Simulation summary

formula & space group & lab value & theory & minimum optical phonon frequency ω$_{min}$ at the Γ point (imaginary modes negative) [cm^-1] & mean linear thermal expansivity at room temperature [ppm/°C] & Grüneisen constant γ at room temperature & C$_{p}$ at room temperature [J/(mol K)] & S(298.15 K) [J/(mol K)] \\
\hline
BaPdSr$_{3}$ & Pm-3m & - & DFT-r2SCAN & 43.53 & 14.09 & 0.896 & 127.35 & 266.35 \\
AgSeTl & Pnma & standard entropy 173.9 J/(mol K) (298 K, EMF) & DFT-PBEsol & 21.54 & 25.20 & 2.290 & 77.52 & 161.37 \\